CuInPtSc [F-43m], same cell size and shape as ScPtPdIn by PBEsol => phonon-limited resistivity at 300 K 38 μΩ cm
Nb4CoP [P4/mcc] by r2SCAN => phonon-limited resistivity at 300 K 110 μΩ cm
Ti3SiC2 [P63/mmc] by r2SCAN => phonon-limited resistivity at 300 K 19 μΩ cm; vs measured: resistivity = 22 μΩ cm (295 K)
Hf2MgPt2 [Immm] by r2SCAN => phonon-limited resistivity at 300 K 36 μΩ cm
B2LaNRh2 [I4/mmm] by r2SCAN => phonon-limited resistivity at 300 K 11 μΩ cm
B2Nb2Ti [P4/mbm] by r2SCAN => phonon-limited resistivity at 300 K 22 μΩ cm
C2Hf4In [Cmcm] by r2SCAN => phonon-limited resistivity at 300 K 36 μΩ cm
SeTa2 [P4/nmm] by r2SCAN => phonon-limited resistivity at 300 K 140 μΩ cm